Computed values

| Compound | Symmetry | Case | observed | Theory | Result |
|---|---|---|---|---|---|
| Cu₂TeBr₆ | R3̄ | uniaxially strained by -1.2% along [11̄00] | - | HSE06+D3 | lowest optical-branch frequency at the BZ center (negative for an imaginary mode) 39.11 1/cm |
| zincblende CdS | - | +3% (111) biaxial strain | unstrained CdS (P63mc): thermal conductivity 20 W/(m K) (along c, 300 K); unstrained CdS (greenockite, P63mc): thermal conductivity 14 W/(m K) (in the basal plane); unstrained CdS (wurtzite, P63mc): thermal conductivity 0.16 W/(cm K) (298 K) | PBEsol | lowest optical-branch frequency at the BZ center (negative for an imaginary mode) 217.2 1/cm; lattice thermal conductivity at 300 K, averaged over x, y and z 16.07 W/mK; phonon thermal conductivity perpendicular to the c-axis at 300 K 16.75 W/mK; κ_L along the c axis at 300 K 14.72 W/mK; isotropic average of the lattice thermal conductivity tensor at 300 K in the absence of isotopic disorder 16.79 W/mK |
| WPd₂ | Immm | +2% (001) biaxial strain | - | HSEsol | lowest optical-branch frequency at the BZ center (negative for an imaginary mode) 110.7 1/cm |
| zincblende BN | - | uniaxially strained by -1% along [001] | unstrained BN (cubic (zincblende), F-43m): refractive index 2.117 (at 589 nm, 300 K); unstrained BN (cubic, F-43m): electronic permittivity 4.5 (300 K); unstrained BN (hexagonal layered (hBN), P63/mmc): size of the birefringence 0.9 (single crystal, at 250 nm, optically negative, imaging spectroscopic ellipsometry) | r2SCAN+D3(BJ) | lowest optical-branch frequency at the BZ center (negative for an imaginary mode) 1058 1/cm; mean clamped-ion dielectric constant 4.441; long-wavelength refractive index n_∞ averaged over polarisation directions 2.107; refractive index difference n_e − n_o -0.012 |
| MgCd₂HgSe₄ | I4̄2m | - | - | r2SCAN | lowest optical-branch frequency at the BZ center (negative for an imaginary mode) 33.77 1/cm |
| Zr4V3CrGe4 | C2/m | at 5 GPa | - | r2SCAN | lowest optical-branch frequency at the BZ center (negative for an imaginary mode) 53.57 1/cm |
| Ga4AlAs3N2 | C2 | at 4 GPa | - | PBEsol | lowest optical-branch frequency at the BZ center (negative for an imaginary mode) 99.30 1/cm |
| NiAg₅ | Cmmm | +0.75% (001) biaxial strain | - | PBEsol | lowest optical-branch frequency at the BZ center (negative for an imaginary mode) 95.30 1/cm |
| Cd₄SnGeO₈ | C2/m | +0.5% (010) biaxial strain | - | r2SCAN | lowest optical-branch frequency at the BZ center (negative for an imaginary mode) 61.50 1/cm |
| GaAl₃P₃N | Amm2 | - | - | PBEsol | lowest optical-branch frequency at the BZ center (negative for an imaginary mode) 80.19 1/cm |
| BaZn₂GeAs | I4mm | - | - | HSE06 | lowest optical-branch frequency at the BZ center (negative for an imaginary mode) -55.86 1/cm |
| Bi4As2Se3S | Cm | - | - | r2SCAN | lowest optical-branch frequency at the BZ center (negative for an imaginary mode) 30.32 1/cm |
| RbMgAs₃O₆ | R3 | - | - | r2SCAN+D3(BJ)-ATM | lowest optical-branch frequency at the BZ center (negative for an imaginary mode) 60.84 1/cm; mean clamped-ion dielectric constant 3.038; long-wavelength refractive index n_∞ averaged over polarisation directions 1.743; refractive index difference n_e − n_o 0.119 |
| zincblende InP | - | -1% (110) biaxial strain | - | PBEsol | lowest optical-branch frequency at the BZ center (negative for an imaginary mode) 299.2 1/cm |
| Ta₂AsP | R3m | - | - | PBEsol | lowest optical-branch frequency at the BZ center (negative for an imaginary mode) 119.3 1/cm |
| TiGe2 | I4/mmm | - | - | HSE06 | lowest optical-branch frequency at the BZ center (negative for an imaginary mode) 121.6 1/cm |